First-principles data

* tellurium (Te) [P3121, #152], 2 GPa: DFT (PBEsol) frequency of the lowest Γ-point optical mode (negative values denote imaginary frequencies) 79.73 cm⁻¹, mean coefficient of linear thermal expansion at T = 300 K 9.636 ×10⁻⁶ K⁻¹, Grüneisen γ(300 K) 1.016, Cp at 300 K 24.71 J/(mol K), entropy (298.15 K) 47.76 J/(mol K) [expt.: Te (P3121) at ambient pressure: Grüneisen parameter = 1.28 (298 K), standard entropy = 49.5 J/(mol K) (298 K, literature data); Te (hexagonal, P3121) at ambient pressure: linear thermal expansion coefficient = 16.75 10⁻⁶/K (293 K); Te (γ-Se type, P3121) at ambient pressure: heat capacity = 25.6 J/(mol K)]
* HfNH [F-43m]: DFT (PBEsol) frequency of the lowest Γ-point optical mode (negative values denote imaginary frequencies) 392.8 cm⁻¹, mean coefficient of linear thermal expansion at T = 300 K 5.452 ×10⁻⁶ K⁻¹, Grüneisen γ(300 K) 1.531, Cp at 300 K 42.33 J/(mol K), entropy (298.15 K) 45.81 J/(mol K)
* C6PbSi5 [Pmm2, #25]: DFT (PBEsol) frequency of the lowest Γ-point optical mode (negative values denote imaginary frequencies) 108.3 cm⁻¹, mean coefficient of linear thermal expansion at T = 300 K 2.774 ×10⁻⁶ K⁻¹, Grüneisen γ(300 K) 0.753, Cp at 300 K 178.9 J/(mol K), entropy (298.15 K) 139.6 J/(mol K)
* monoclinic nickel diphosphide (NiP2): PET-OMAD-S (machine-learned potential) frequency of the lowest Γ-point optical mode (negative values denote imaginary frequencies) 122.3 cm⁻¹, mean coefficient of linear thermal expansion at T = 300 K 3.095 ×10⁻⁶ K⁻¹, Grüneisen γ(300 K) 0.388, Cp at 300 K 62.01 J/(mol K), entropy (298.15 K) 63.66 J/(mol K) [expt.: standard entropy = 73.3 J/(mol K) (298 K); NiP2 (cubic pyrite type, Pa-3): heat capacity = 66.96 J/(mol K) (ceramic, 303.64 K, calorimetry with 4He cooling)]
* O3ScY [R-3, #148]: DFT (r2SCAN) frequency of the lowest Γ-point optical mode (negative values denote imaginary frequencies) 168.1 cm⁻¹, mean coefficient of linear thermal expansion at T = 300 K 5.880 ×10⁻⁶ K⁻¹, Grüneisen γ(300 K) 1.148, Cp at 300 K 99.30 J/(mol K), entropy (298.15 K) 92.45 J/(mol K)
* chalcopyrite magnesium silicon nitride (MgSiN2): DFT (r2SCAN) frequency of the lowest Γ-point optical mode (negative values denote imaginary frequencies) 304.4 cm⁻¹, mean coefficient of linear thermal expansion at T = 300 K 3.107 ×10⁻⁶ K⁻¹, Grüneisen γ(300 K) 0.743, Cp at 300 K 60.36 J/(mol K), entropy (298.15 K) 43.08 J/(mol K) [expt.: MgSiN2 (Pna21): linear thermal expansion coefficient = 3.82 10⁻⁶/K (polycrystal, 300 K), heat capacity = 61.72 J/(mol K) (polycrystal, 300 K, adiabatic calorimetry)]
* AlAs2Ga2P [Cm, #8]: DFT (r2SCAN) frequency of the lowest Γ-point optical mode (negative values denote imaginary frequencies) 91.11 cm⁻¹, mean coefficient of linear thermal expansion at T = 300 K 4.895 ×10⁻⁶ K⁻¹, Grüneisen γ(300 K) 0.686, Cp at 300 K 134.04 J/(mol K), entropy (298.15 K) 170.28 J/(mol K)
* copper monoxide (CuO) [P42/mmc, #131]: PET-OMAD-S (machine-learned potential) frequency of the lowest Γ-point optical mode (negative values denote imaginary frequencies) 162.4 cm⁻¹, mean coefficient of linear thermal expansion at T = 300 K 5.743 ×10⁻⁶ K⁻¹, Grüneisen γ(300 K) 0.750, Cp at 300 K 41.22 J/(mol K), entropy (298.15 K) 47.00 J/(mol K) [expt.: CuO (C2/c): linear thermal expansion coefficient = 9.3 10⁻⁶/K (mean), heat capacity = 42.2 J/(mol K) (298 K, printed as molar C_V), standard entropy = 43.51 J/(mol K) (298 K)]
* Heusler AlRu2Ta: DFT (PBEsol) frequency of the lowest Γ-point optical mode (negative values denote imaginary frequencies) 176.0 cm⁻¹, mean coefficient of linear thermal expansion at T = 300 K 5.845 ×10⁻⁶ K⁻¹, Grüneisen γ(300 K) 1.752, Cp at 300 K 91.64 J/(mol K), entropy (298.15 K) 107.44 J/(mol K)
* cubic BaNbO3: DFT (PBEsol) frequency of the lowest Γ-point optical mode (negative values denote imaginary frequencies) 133.3 cm⁻¹, mean coefficient of linear thermal expansion at T = 300 K 6.805 ×10⁻⁶ K⁻¹, Grüneisen γ(300 K) 1.531, Cp at 300 K 103.20 J/(mol K), entropy (298.15 K) 109.70 J/(mol K)
* CN3Zr4 [Pmmm, #47]: DFT (r2SCAN) frequency of the lowest Γ-point optical mode (negative values denote imaginary frequencies) 139.1 cm⁻¹, mean coefficient of linear thermal expansion at T = 300 K 6.182 ×10⁻⁶ K⁻¹, Grüneisen γ(300 K) 1.778, Cp at 300 K 159.36 J/(mol K), entropy (298.15 K) 148.64 J/(mol K)
* trititanium aluminide (Ti3Al) [I4/mmm, #139]: DFT (PBEsol) frequency of the lowest Γ-point optical mode (negative values denote imaginary frequencies) 189.6 cm⁻¹, mean coefficient of linear thermal expansion at T = 300 K 8.411 ×10⁻⁶ K⁻¹, Grüneisen γ(300 K) 1.250, Cp at 300 K 94.44 J/(mol K), entropy (298.15 K) 107.20 J/(mol K) [expt.: Ti3Al (P63/mmc): linear thermal expansion coefficient = 12 10⁻⁶/K (296 to 1273 K)]